Computed values

crystal & symmetry & case & observed & method & remark & result \\
\hline
ScZr2MgN & P4/mmm & +2.4% biaxial strain in the (001) plane & - & hybrid DFT (HSE06) & - & lowest optical phonon at the zone centre (negative if imaginary) 177.4 cm⁻¹ \\
Ga$_2$InTe$_3$ & C2/m & I$_{\mathrm{Te}}$, site 4i at 0.47 0 0.68 & - & r2SCAN+rVV10 with HSE06 band edges & - & zero phonon line (hole capture at charge -1) 0.84 eV; relaxation energy (hole capture at charge -1) 0.29 eV; mean phonon energy (hole capture at charge -1) 13 meV; lower bound on the Huang Rhys factor (hole capture at charge -1) 22.3; classical barrier to nonradiative capture (hole capture at charge -1) 0.26 eV; emission peak if radiative (hole capture at charge -1) 0.55 eV \\
Ir$_2$La$_6$S$_3$Se & C2/m & - & - & r2SCAN+rVV10 & - & colour CIELAB (L*) 59; colour CIELAB (a*) -4; colour CIELAB (b*) -12; colour CIELAB (C*) 13 \\
AuP$_4$Sn$_5$ & I4/mmm & - & - & DFT (r2SCAN) & - & nearest neighbours (Sn–P) 2.73 Å; nearest neighbours (Au–Sn) 2.79 Å \\
Hf$_2$MnV$_3$ & R$\bar{3}$m & - & - & DFT (r2SCAN) & - & states at Fermi level with spin-orbit coupling 0.90 per eV per atom; cohesive energy with spin-orbit coupling 4.96 eV/atom \\
cubic Ag$_3$O$_4$P & - & - & volume = 13.68 Å³/atom (diffraction) & SCAN & - & volume 13.5 Å³ per atom \\
film of Dy on BeTe(001) & - & - & - & r2SCAN with HSE06 band edges & this method failed a lab check: a barrier's change between two contacts on one III–V crystal; this method failed a lab check: a barrier's change between two nitrides or other such compounds on Si or Ge; 4f levels left out & electron barrier 0.854 eV; hole barrier 1.55 eV \\
Hg$_5$S$_2$Te$_4$Zn & P3m1 & on the lattice of Cd5ZnS2Te4 & - & DFT (r2SCAN) & - & lowest optical phonon at the zone centre (negative if imaginary) 11.52 cm⁻¹ \\
4H-CSi & - & Ge$_{\mathrm{Si}}$–V$_{\mathrm{Si}}$ pair & - & hybrid DFT (HSE06) & Ge_Si–v_Si(-4) may not be converged; Ge_Si–v_Si can rearrange into a lower defect; at or just beyond a band edge in HSE06 & transition level above valence band (-3/-4) 3.14 eV; transition level below conduction band (-3/-4) 0.00 eV \\
Zr2Ti2Se5Te3 & P1 & - & - & MVS & - & density of states within about 0.4 eV of the Fermi level 0.325 states/eV per atom \\
NaS$_4$Sn$_2$Y & P2/m & - & - & M11 & - & calculated band gap 5.45 eV \\
Cmcm ZrGe2(021) on P-3m1 Ge2Sb2Te5(0001) & - & - & - & r2SCAN+rVV10 & - & shortest distance across 2.93 Å; interface dipole 0.313 eV \\
non-crystalline Al$_{0.76}$Si$_{0.24}$O$_{0.861}$N$_{0.506}$ & - & - & - & r2SCAN+rVV10 & a learned potential made the glass; this method failed its lab check; its conductivities tend to be low & Allen-Feldman thermal conductivity at 300 K 1.44 W/(m K); thermal diffusivity at 300 K 0.620 mm²/s \\
BiTeBr/ZrSeS van der Waals heterostructure & - & - & - & HSE06 with r2SCAN's spin-orbit shift & - & calculated lower sheet's gap 1.38 eV; calculated upper sheet's gap 1.41 eV \\
PdTe$_2$Tl$_6$ & Fm$\bar{3}$m & - & - & r2SCAN+rVV10 & - & formation energy -0.21 eV per atom \\
monoclinic BO$_3$Y & - & - & - & r2SCAN+rVV10 & - & magnetic moment 0.00 μB per atom \\